1. zinc-blende ZnTe: PBE0@PBE calculated smallest direct gap 2.875 eV [experimental value: band gap 2.2 eV (approximate)]
2. InAl2Sb3 (space group I-4m2): PBE0@PBE calculated smallest direct gap 2.063 eV
3. Ge₃C(112̄0) surface (space group P3m1), 7.2-Å-thick slab: PBE calculated smallest direct gap 0.476 eV
4. antiperovskite Ca₃SbN: PBE calculated smallest direct gap 0.428 eV
5. NaYS2 (space group R-3m): HSE06@PBE calculated smallest direct gap 4.238 eV
6. rock-salt CaS (space group Fm3̄m): HSE06@PBE calculated smallest direct gap 4.417 eV [experimental value: smallest direct gap 5.34 eV (NaCl structure, 2 K, at X)]
7. In₃P₂As (space group P3m1): HSE06@PBE calculated smallest direct gap 0.889 eV
8. half-Heusler LiAlSi, +2% (110) biaxial strain: HSE06 calculated smallest direct gap 1.988 eV
9. chalcopyrite ZnSnP₂(110) surface (space group I4̄2d), 4.0-Å-thick slab: HSE06@PBE calculated smallest direct gap 2.212 eV [experimental value: bulk ZnSnP2 (chalcopyrite, I-42d): band gap 1.45 eV]
10. perovskite KZnF₃ (space group Pm3̄m): HSE06@PBE calculated smallest direct gap 7.902 eV
11. CaCd₂P₂ (space group P3̄m1), +1.2% (0001) biaxial strain: PBEsol calculated smallest direct gap 0.854 eV [experimental value: unstrained CaCd2P2 (P-3m1): band gap 1.58 eV (powder, photoluminescence)]
12. fluorite CdF₂ (space group Fm3̄m), -0.8% (001) biaxial strain: HSE06@PBE calculated smallest direct gap 5.612 eV [experimental value: unstrained CdF2 (Fm-3m): smallest direct gap 8.7 eV]
13. AgAlS₂ (space group P3m1), +1.5% strain along [0001], no Poisson relaxation: HSE06@PBE calculated smallest direct gap 2.806 eV [experimental value: unstrained AgAlS2 (chalcopyrite, I-42d): band gap 3.13 eV]
14. Zr2As2S (space group P-3m1): HSE03 calculated smallest direct gap 1.289 eV
15. zinc-blende CdTe (space group F-43m): PBE0 calculated smallest direct gap 2.139 eV [experimental value: band gap 1.4 eV (298 K, direct)]
16. MoS₂, sheet, two monolayers stacked with a 180° twist, sulfur above molybdenum: WC calculated smallest direct gap 1.773 eV